Calculated properties

tetragonal Ca$_2$RhPt$_3$Al$_4$ (No. 115) by r2SCAN → convex hull distance ΔE$_{hull}$ 20 meV per atom, E$_{coh}$ 5.18 eV per atom, electronic DOS g(E$_F$) 0.36 per eV per atom, bare linear specific-heat coefficient γ$_b$ 8.5 mJ/(mol K²), ρ$_{calc}$ 7.90 g/cm3, E$_{form}$ (SOC) -1.063 eV per atom
tetragonal TaW$_5$Mo$_4$ (No. 123) by r2SCAN → convex hull distance ΔE$_{hull}$ 22 meV per atom, E$_{coh}$ 7.07 eV per atom, electronic DOS g(E$_F$) 0.44 per eV per atom, bare linear specific-heat coefficient γ$_b$ 10.3 mJ/(mol K²), ρ$_{calc}$ 15.43 g/cm3, E$_{form}$ (SOC) -0.037 eV per atom
rhombohedral Ti$_2$Zn$_2$C (No. 166) by r2SCAN → convex hull distance ΔE$_{hull}$ 109 meV per atom, E$_{coh}$ 4.45 eV per atom, electronic DOS g(E$_F$) 0.38 per eV per atom, bare linear specific-heat coefficient γ$_b$ 4.45 mJ/(mol K²), ρ$_{calc}$ 5.66 g/cm3
α-Ti$_2$Be$_{17}$ by r²SCAN, harmonic → high-to-low edge ratio of the lowest-lying vibrational band gap at the r2SCAN level (1 if no gap opens) 1.26, E$_{ZPE}$ (r2SCAN) 93.3 meV per atom, harmonic vibrational entropy at 298 K from r2SCAN 190 J/(mol K)
MnGa (R-3m) by r2SCAN → C$_V$ at 50 K 13.6 J/(mol K), C$_V$ at 100 K 31.8 J/(mol K), C$_V$ at 200 K 44.0 J/(mol K), C$_V$ at 298 K 47.0 J/(mol K), C$_V$ at 600 K 49.2 J/(mol K), C$_V$ at 1000 K 49.6 J/(mol K)
rhombohedral La$_2$MnIr$_3$ (No. 166) by r2SCAN → convex hull distance ΔE$_{hull}$ 0.0 meV per atom, E$_{coh}$ 6.12 eV per atom, electronic DOS g(E$_F$) 0.63 per eV per atom, bare linear specific-heat coefficient γ$_b$ 8.94 mJ/(mol K²), ρ$_{calc}$ 13.17 g/cm3, E$_{form}$ (SOC) -0.699 eV per atom
amorphous Ga28Se72 by r²SCAN+rVV10 (remark: a learned potential made the glass) → vibrational entropy at 300 K 4.79 k_B per atom, E$_{ZPE}$ 27.2 meV per atom
monoclinic InGa$_7$N$_8$ (No. 8) by r2SCAN → vibrational entropy S$_{vib}$ at T = 50 K 11 J/(mol K), vibrational entropy S$_{vib}$ at T = 100 K 59 J/(mol K), vibrational entropy S$_{vib}$ at T = 200 K 170 J/(mol K), vibrational entropy S$_{vib}$ at T = 298 K 270 J/(mol K), vibrational entropy S$_{vib}$ at T = 600 K 499 J/(mol K), vibrational entropy S$_{vib}$ at T = 1000 K 691 J/(mol K)
tetragonal Y$_2$Pt$_4$SnSi$_3$ (No. 115) by r2SCAN → convex hull distance ΔE$_{hull}$ 67 meV per atom, E$_{coh}$ 5.87 eV per atom, electronic DOS g(E$_F$) 0.51 per eV per atom, bare linear specific-heat coefficient γ$_b$ 12.0 mJ/(mol K²), ρ$_{calc}$ 10.59 g/cm3, E$_{form}$ (SOC) -1.034 eV per atom
hexagonal MgPd$_3$ (No. 194) by r2SCAN → convex hull distance ΔE$_{hull}$ 21 meV per atom, E$_{coh}$ 3.95 eV per atom, electronic DOS g(E$_F$) 1.14 per eV per atom, bare linear specific-heat coefficient γ$_b$ 10.72 mJ/(mol K²), ρ$_{calc}$ 9.35 g/cm3
tetragonal ZrCo$_2$Sb$_2$ (No. 139) by PBEsol+DMFT → Sommerfeld coefficient 33.465 mJ/(mol K²)
hexagonal MgZnAl (No. 189) by r2SCAN → convex hull distance ΔE$_{hull}$ 19 meV per atom, E$_{coh}$ 2.33 eV per atom, electronic DOS g(E$_F$) 0.32 per eV per atom, bare linear specific-heat coefficient γ$_b$ 2.28 mJ/(mol K²), ρ$_{calc}$ 3.69 g/cm3
tetragonal BaPd$_3$P (No. 129) by r2SCAN → convex hull distance ΔE$_{hull}$ 32 meV per atom, E$_{coh}$ 4.35 eV per atom, electronic DOS g(E$_F$) 0.49 per eV per atom, bare linear specific-heat coefficient γ$_b$ 5.80 mJ/(mol K²), ρ$_{calc}$ 8.22 g/cm3
cubic Sc$_4$Ge$_3$ (No. 220) by r2SCAN → convex hull distance ΔE$_{hull}$ 0.0 meV per atom, E$_{coh}$ 4.89 eV per atom, electronic DOS g(E$_F$) 0.11 per eV per atom, bare linear specific-heat coefficient γ$_b$ 1.89 mJ/(mol K²), ρ$_{calc}$ 4.69 g/cm3
orthorhombic LaNiO$_3$ (No. 74), (001)-plane biaxial strain: -4.5%, cell clamped out of plane by PBEsol+DMFT → Sommerfeld coefficient 7.055 mJ/(mol K²); vs expt.: LaNiO3 (R-3c): Sommerfeld coefficient 11.7 mJ/(mol K²) (on a single crystal)
tetragonal Ni$_2$PdF$_6$ (No. 136) by r²SCAN+U → C$_V$ at 50 K 31.5 J/(mol K), C$_V$ at 100 K 89.1 J/(mol K), C$_V$ at 200 K 161.1 J/(mol K), C$_V$ at 298 K 190.8 J/(mol K), C$_V$ at 600 K 215.1 J/(mol K), C$_V$ at 1000 K 221.4 J/(mol K)
BaNdMn2O5 (P4/mmm) by r2SCAN → convex hull distance ΔE$_{hull}$ 0.0 meV per atom, electronic DOS g(E$_F$) 0.08 per eV per atom, bare linear specific-heat coefficient γ$_b$ 1.80 mJ/(mol K²), ρ$_{calc}$ 6.52 g/cm3, total magnetic moment μ$_{tot}$ excluding 4f electrons 0.00 μB per formula unit
monoclinic Y$_2$ScNi$_2$ (No. 12) by r2SCAN → convex hull distance ΔE$_{hull}$ 20 meV per atom, E$_{coh}$ 4.64 eV per atom, electronic DOS g(E$_F$) 0.74 per eV per atom, bare linear specific-heat coefficient γ$_b$ 8.70 mJ/(mol K²), ρ$_{calc}$ 5.36 g/cm3
V4MoC4 (I4/m) by PBEsol+DMFT → Sommerfeld coefficient 12.780 mJ/(mol K²)
hexagonal Y$_3$AlN$_2$ (No. 194) by r2SCAN → convex hull distance ΔE$_{hull}$ 121 meV per atom, E$_{coh}$ 5.61 eV per atom, electronic DOS g(E$_F$) 0.34 per eV per atom, bare linear specific-heat coefficient γ$_b$ 4.86 mJ/(mol K²), ρ$_{calc}$ 4.84 g/cm3
orthorhombic VPtGa (No. 63) by PBEsol+DMFT → Sommerfeld coefficient 15.939 mJ/(mol K²)
triclinic PdRuF$_5$ (No. 2) by r2SCAN → convex hull distance ΔE$_{hull}$ 78 meV per atom, E$_{coh}$ 3.75 eV per atom, electronic DOS g(E$_F$) 0.21 per eV per atom, bare linear specific-heat coefficient γ$_b$ 3.50 mJ/(mol K²), ρ$_{calc}$ 5.16 g/cm3
RhNi3Cu4 (I4/mmm), at 15 GPa by PBEsol+DMFT → Sommerfeld coefficient 60.824 mJ/(mol K²)
MgNiP2O7 (C2) by harmonic phonons (r²SCAN+U, with PBEsol+U's Born charges) → r2SCAN+U top-to-bottom frequency ratio of the first phonon gap (1 if gapless) 1.04, E$_{ZPE}$ (r²SCAN+U) 93.2 meV per atom, vibrational contribution to the entropy at T = 298 K from r2SCAN with a Hubbard U correction 172 J/(mol K), vibrational heat capacity C$_v$ at 298 K from r2SCAN+U harmonic phonons 177 J/(mol K)
MoAu5 (P-62m), -1% biaxial strain in the (0001) plane by PBEsol+DMFT → Sommerfeld coefficient 28.794 mJ/(mol K²)
hexagonal ScFeSb (No. 186) by PBEsol+DMFT → Sommerfeld coefficient 33.63 mJ/(mol K²)
a-ZrO$_2$-TiO$_2$-Ga$_2$O$_3$-Al$_2$O$_3$ (molar ratio 56.8:24.9:9.5:8.9) by r²SCAN+rVV10 (remark: a learned potential made the glass) → vibrational entropy at 300 K 2.10 k_B per atom, E$_{ZPE}$ 73.3 meV per atom
monoclinic perovskite bismuth scandate (BiScO3) by r²SCAN, harmonic → high-to-low edge ratio of the lowest-lying vibrational band gap at the r2SCAN level (1 if no gap opens) 1.05, E$_{ZPE}$ (r2SCAN) 57.0 meV per atom, harmonic vibrational entropy at 298 K from r2SCAN 115.5 J/(mol K)
Y8BiAs3Te4 (R-3m) by r²SCAN+rVV10 → convex hull distance ΔE$_{hull}$ 27 meV per atom, E$_{coh}$ 5.19 eV per atom, electronic DOS g(E$_F$) 0.37 per eV per atom, bare linear specific-heat coefficient γ$_b$ 13.9 mJ/(mol K²), ρ$_{calc}$ 6.23 g/cm3, E$_{form}$ (SOC) -1.650 eV per atom
a-SiO$_2$-Al$_2$O$_3$-B$_2$O$_3$ (molar ratio 77.3:16.6:6.1) by r²SCAN+rVV10 (remark: a learned potential made the glass) → vibrational entropy at 300 K 1.68 k_B per atom, E$_{ZPE}$ 104 meV per atom
orthorhombic Y$_2$Al$_2$GeSi (No. 38) by r2SCAN → convex hull distance ΔE$_{hull}$ 0.0 meV per atom, E$_{coh}$ 4.69 eV per atom, electronic DOS g(E$_F$) 0.27 per eV per atom, bare linear specific-heat coefficient γ$_b$ 3.84 mJ/(mol K²), ρ$_{calc}$ 4.62 g/cm3
tetragonal Ta$_4$MoRh (No. 123) by r2SCAN → convex hull distance ΔE$_{hull}$ 47 meV per atom, E$_{coh}$ 7.43 eV per atom, electronic DOS g(E$_F$) 0.57 per eV per atom, bare linear specific-heat coefficient γ$_b$ 7.98 mJ/(mol K²), ρ$_{calc}$ 15.17 g/cm3, E$_{form}$ (SOC) -0.284 eV per atom